DFT results

When Ag₂Al₂SSe₃ [C2] (+2.4% axial strain in the [100] direction) is calculated with DFT (LDA), the strain energy is 1.910 meV atom⁻¹ and the uniaxial tensile stress (negative in compression) is 1.187 GPa. When Fd-3m PrMg2(111) on R3m InSe(0001) is calculated with r²SCAN+rVV10 with HSE06 band edges (remark: this method failed a lab check: a barrier's change between two metals on one substrate; 4f levels left out), the n-type Schottky barrier is 0.544 eV and the p-type Schottky barrier is 0.580 eV. When Ag [R3̄m] is calculated with hybrid DFT (HSE06), the calculated bandgap is 0.00 eV. Experimentally, Ag (Fm-3m) has a band gap of 0 eV (a metal, no gap). When C on O's site in Ag5(PO4)Se [P4/nmm] (in the growth that favours it most) is calculated with r²SCAN with HSE06 band edges (remark: further charges may be stable), the defect formation energy with E_F halfway between the VBM and CBM is 5.22 eV.